DSH predicts that Hg1 Mg3 Se8 Zn4 in P3m1, #156 ((0001) in-plane biaxial strain of -3%) has a computed band-gap energy of 1.84 eV. HSE06 predicts that Pb4 S1 Se1 Te2 in Imma, #74 (sheared by +1.5% between the [010] and [001] axes) has a computed band-gap energy of 0.95 eV. LAK predicts that Rh2 Sb1 in Fm-3m, #225 has a computed band-gap energy of 0.00 eV. r²SCAN+SOC predicts that CdGeBi2 in I-42d (on the lattice of CdPbBi2) has a computed band-gap energy of 0.00 eV. B1WC predicts that C8H12S4 in P-1, #2 (at p = 4.5 GPa) has a computed band-gap energy of 2.42 eV. Experiment gives Al0.75Ga0.25N (alloy, wurtzite, P63mc) a band gap of 5.25 eV (film, 300 K, deep-UV photoluminescence). HSE06 gives GaAl3N4 in Pm a computed band-gap energy of 4.95 eV. HSE06 predicts that Lu2 Mg1 S4 in Fd-3m, #227 has a computed band-gap energy of 2.88 eV. HSE06 predicts that Cl3 N1 P2 Sr6 in C2/m, #12 has a computed band-gap energy of 2.31 eV. r²SCAN+rVV10 gives Ta1 Te4 Zr1 in P-3m1, #164 a computed band-gap energy of 0.00 eV. PBEsol+DMFT predicts that Cu1 Mn4 Te8 in F-43m, #216 has a computed band-gap energy of 0.00 eV. HSE06 predicts that LaYO2I2 in P4mm has a computed band-gap energy of 4.41 eV. PBEsol gives Cd1 Cs2 La2 S6 Zn1 in Amm2, #38 a computed band-gap energy of 2.60 eV. HSE06 predicts that Ag1 O4 Se1 Tl1 in I-4, #82 has a computed band-gap energy of 3.96 eV. GW (G0W0@r²SCAN) gives Be1 Sb2 Si1 in I-42d, #122 a computed band-gap energy of 1.11 eV. LDA predicts that the In1 Ru2 Ta1(110) surface in P4/mmm, #123 (t_film = 9.0 Å) has a computed band-gap energy of 0.00 eV. PBEsol gives Ag2 Ba1 Ca1 Cd2 in P-3m1, #164 a computed band-gap energy of 0.00 eV. HSE06 gives Ba2 Co1 N1 Pd1 in P4/mmm, #123 a computed band-gap energy of 0.00 eV. HSE06 predicts that C26H36Cd2N2Se6 in P-1 has a computed band-gap energy of 3.40 eV. Experiment gives unstrained PtS (P42/mmc) a band gap of 0.64 eV (thermal gap). GW (G0W0@PBE) gives platinous sulfide in P4_2/mmc, #131 ((001) in-plane biaxial strain of -1.5%) a computed band-gap energy of 0.99 eV. HSE06 gives Ni1 Te6 V2 in C2/m, #12 a computed band-gap energy of 0.00 eV. Experiment gives unstrained NiAl (CsCl structure, Pm-3m) a band gap of 0 eV (metallic, no gap). HSEsol gives B2 NiAl in Pm-3m (+6.75% shear strain between [001] and [110]) a computed band-gap energy of 0.00 eV. PBEsol predicts that B4 Bi1 K2 O12 P1 in P-1, #2 has a computed band-gap energy of 1.82 eV. r²SCAN+rVV10 predicts that Br8 Cs1 Ge2 Np1 in R-3, #148 has a computed band-gap energy of 1.71 eV. r²SCAN+rVV10 predicts that Br6 Ho1 K3 in P2_1/c, #14 (remark: 4f levels left out) has a computed band-gap energy of 5.20 eV.